Calculated properties

Compound, Symmetry, System, Theory, Remark, Result, lab value
Zr6AlGa2C3, C2/m, -, GGA-PBEsol, -, volume 17 Å³/atom, -
SbSeCl, No. 12, ε_biax = +2% in the (100) plane, r²SCAN+rVV10, -, "energy relative to the unstrained cell 3.170 meV/atom; mean in-plane stress, positive in tension 0.905 GPa", -
intermetallic Np₂Pd₂In(100), No. 127, 7.5-Å-thick slab, LDA, not the ground state; doubtful, density of states within about 0.2 eV of the Fermi level 3.742 states/eV per atom, -
plutonium monosilicide (PuSi), No. 216, -, GAM, not the ground state, net moment 2.8 μB/atom, PuSi (Pnma): saturation moment per atom = 0.165 μB (saturation magnetisation)
LaPaGe₂O₈, No. 119, -, r²SCAN, -, electron density of states mass 31 m_e; effective density of conduction states at 300 K 4.2e+21 per cm³; distance to the next conduction band 0.01 eV; hole mass 1.1 m_e; hole density of states mass 4.9 m_e; effective density of valence states at 300 K 2.7e+20 per cm³, -
S₂₂Sb₄₀Se₃₈ glass, -, -, r²SCAN+rVV10, a learned potential made the glass; this method failed its lab check; its conductivities tend to be low, Allen-Feldman thermal conductivity at 300 K 0.181 W/(m K); thermal diffusivity at 300 K 0.137 mm²/s, -
Er₂CdS₄ spinel, -, T/K = 300, r²SCAN, -, cubic forces at classical thermal displacements percent of harmonic 20; four phonon percent of heat carrying phonons scattering 10; tunnelling percent of conductivity 3, -
SrCu3Ti4O12, Im-3, -, r²SCAN+U, -, energy of formation -2.6 eV/atom, -
rubidium cerium silver telluride Rb₂CeAg₂Te₄, No. 12, -, r²SCAN+rVV10 shifted to the HSE06 gap, -, refractive index at long wavelengths 2.81; electronic permittivity 7.87; refractive index at 589 nm 2.81; birefringence at long wavelengths 0.418; birefringence at 589 nm 0.291; onset of direct absorption at 1 per μm 1.05 eV, -
barium nickel copper antimonide Ba₂NiCuSb₂, No. 187, -, r²SCAN+rVV10, -, plasma frequency 2.82 eV; rms Fermi velocity 3.92 ×10⁵ m/s; resistivity times mean free path 30.5 ×10⁻¹⁶ Ω m²; lowest plasma frequency 0.23 eV; highest plasma frequency 3.45 eV; resistivity times mean free path along best axis 20.5 ×10⁻¹⁶ Ω m², -
NpMo2O6, P42/mnm, -, r²SCAN+U, -, mean Bader basin volume (Np) 15.5 Å³; mean Bader basin volume (Mo) 11.4 Å³; mean Bader basin volume (O) 12.8 Å³, -
niobium iron phosphide Nb₄FeP, No. 124, -, r²SCAN with spin–orbit coupling, -, "orbital moments (spins along c, Fe) 0.056 μB; orbital moments (spins along a, Nb) -0.004 μB; orbital moments (spins along a, Fe) 0.045 μB", -
Zn₀.₃₇₅Ni₀.₆₂₅O, No. 225, chemically disordered alloy, HSE, -, calculated band gap 3.3 eV, -
strontium yttrium platinum arsenide SrYPt₂As₂, No. 194, -, r²SCAN, -, field gradient Vzz (As) -11.1 ×10²¹ V/m²; field gradient's asymmetry (As) 0.00; quadrupole coupling size (As) 83.8 MHz; highest NQR line (As) 41.9 MHz, -
MgPdAu, Cm, -, r²SCAN, -, states at the Fermi level 0.23 per eV per atom, -
CdGaAsO, No. 186, -, r²SCAN+rVV10, -, density 6.40 g/cm³; energy above competing phases 210 meV/atom; cohesive energy 3.39 eV/atom; states at Fermi level 0.03 per eV per atom, -
infinite-layer SrCuO2, P4/mmm, -, GGA-PBEsol, -, density of states within about 0.2 eV of the Fermi level 0.180 states/eV per atom; mean Fermi velocity 6.703 10⁵ m/s, -
Yb₃P₂S₈, No. 164, -, HSE, -, calculated least direct gap 1.04 eV; calculated band gap with spin-orbit coupling 0.50 eV; calculated least direct gap with spin-orbit coupling 0.54 eV, -
Y₄ZrRuRhN, No. 5, -, r²SCAN, -, density 6.45 g/cm³; energy above competing phases 83 meV/atom; cohesive energy 5.68 eV/atom; states at Fermi level 0.71 per eV per atom, -
intermetallic WIrAl(311), No. 216, -, r²SCAN, -, surface energy 2.6 J/m2, -
antimonselite (antimony(III) selenide), -, -, rVV10, -, volume 29 Å³/atom, volume = 27.09 Å³/atom (diffraction)
AuSbSe, Pmn21, -, r²SCAN+rVV10, -, calculated band gap 0.0 eV, -
C11H13ClN2O2, P21, "N vacancy, site 2a at 0.15 0.18 0.61", r²SCAN+rVV10 with HSE06 band edges, further charges may be stable, transition level above valence band (0/-1) 3.10 eV; transition level below conduction band (0/-1) 1.08 eV, -
Zr₃GeO₈, No. 121, -, HSE, -, volume 11 Å³/atom, volume = 10.91 Å³/atom (diffraction)
ammonium lanthanum sulfate (NH₄La(SO₄)₂), No. 11, hole carriers, HSE06 with spin–orbit coupling, "The holes are so heavy that they may hop rather than move in bands, which the calculation assumes", Seebeck coefficient at 600 K (doping 1e+18 per cm³) 848 μV/K; Seebeck coefficient at 600 K (doping 1e+19 per cm³) 650 μV/K; Seebeck coefficient at 600 K (doping 1e+20 per cm³) 452 μV/K; Seebeck coefficient at 600 K (doping 1e+21 per cm³) 257 μV/K, -
CoC₈O₄F₄·4H₂O, No. 2, -, r²SCAN+U+rVV10, -, effective density of valence states at 300 K 9.1e+20 per cm³; distance to the next valence band of its spin 0.05 eV; distance to the valence top of the other spin 0.14 eV, -
scandium gallium oxide Sc₃GaO, No. 221, -, r²SCAN, -, net moment 0.0 μB/atom, -
potassium dicyanamide (KC₂N₃), No. 14, -, r²SCAN, -, electron mass (at 2° from the normal to the bc plane) 9.0 m_e; electron mass (at 2° from c) 30 m_e, -
CaBi2Ta2O9, Cmc21, Bi on Ta's site, r²SCAN with HSE06 band edges, -, transition level above valence band (0/-2) 2.22 eV; transition level below conduction band (0/-2) 2.03 eV, -
Ag2BeSnS4, I-42m, electrons, r²SCAN with spin–orbit coupling, "The undoped crystal's own electrons and holes change the coefficient by 10 μV/K or more up to 10¹⁸ per cm³ at 900 K, and the second set's often at heavier doping and lower temperature too. Those values hang on the gap, and on giving electrons and holes the same relaxation time. r2SCAN usually makes a gap too narrow. HSE06 gives these bands a gap of 1.45 eV", Seebeck coefficient at 600 K (doping 1e+18 per cm³) -399 μV/K; Seebeck coefficient at 600 K (doping 1e+19 per cm³) -213 μV/K; Seebeck coefficient at 600 K (doping 1e+20 per cm³) -95 μV/K, -
Ti2FeCo, P4/mmm, -, r²SCAN, -, interband ε2 (0.5 eV) 15; interband ε2 (0.75 eV) 17; interband ε2 (1 eV) 20; interband ε2 (1.25 eV) 19; interband ε2 (1.5 eV) 22; interband ε2 (2 eV) 24, -
Zr8CN2, C2/m, "(001) surface, ending in Zr4N over C", r²SCAN, -, tensile surface stress averaged over directions 1.5 N/m, -